alpha-alane (AlH3): theory against experiment

Entropy at 300 K. Calculations give 30.62 J/(K mol AlH3) with LDA, 32.92 J/(K mol AlH3) with PET-OMAD-S (machine-learned potential), 30.91 J/(K mol AlH3) with PBEsol and 28.14 J/(K mol AlH3) with r2SCAN. In the lab it is 30 J/(mol K) (standard entropy, hexagonal, 298.15 K) and 30.6 J/(mol K) (standard entropy, at 298.15 K, from the low-temperature heat capacity).

Band gap. Calculations give 4.87 eV with GW (G0W0 from r²SCAN), 2.56 eV with vdW-DF-cx, 2.19 eV with LDA, 4.13 eV with mBJ, 4.73 eV with an optimally tuned hybrid, 2.38 eV with PBEsol+SOC, 3.01 eV with r2SCAN, 4.50 eV with GW (G0W0 from PBE), 3.12 eV with r²SCAN+rVV10, 1.99 eV with revPBE, 2.18 eV with PBE, 2.75 eV with OFR2, 2.39 eV with PBEsol and 4.40 eV with PBE0. In the lab it is 3.72 eV (optical gap, powder, UV-vis diffuse reflectance absorption edge).

Density. Calculations give 1.5 g/cm³ with HSE06, 1.562 g/cm³ with PBEsol, 1.49 g/cm³ with r2SCAN and 1.457 g/cm³ with PBE. Experiment gives 1.42 g/cm³, 1.48 g/cm³ and 1.477 g/cm³ (α).

Bulk modulus. Calculations give 39.7 GPa with LDA, 38.3 GPa with r2SCAN, 30.91 GPa with PET-OMat-S+D3(BJ) (machine-learned potential), 27.59 GPa with PBE, 38.37 GPa with PBEsol and 34.05 GPa with PET-OMAD-S (machine-learned potential). In the lab it is 40 GPa.

Lattice constant a. Calculations give 4.415 Å with PBE0, 4.407 Å with HSE06, 4.386 Å with OFR2, 4.295 Å with LDA, 4.338 Å with PBEsol, 4.273 Å with revPBE+D3, 4.415 Å with SCAN, 4.662 Å with vdW-DF2, 4.486 Å with PBE, 4.425 Å with r2SCAN, 4.578 Å with BEEF-vdW, 4.425 Å with rev-vdW-DF2, 4.34 Å with PBE+D3 and 4.644 Å with B3LYP. Experiment gives 4.449 Å (powder).

Cohesive energy. Calculations give 2.73 eV/atom with diffusion Monte Carlo, on the r²SCAN structure, 2.77 eV/atom with r²SCAN+rVV10, 2.64 eV/atom with RPA, on the r²SCAN structure, 2.74 eV/atom with AFQMC, on the r²SCAN structure and 2.72 eV/atom with r2SCAN. In the lab it is 2.67 eV per atom.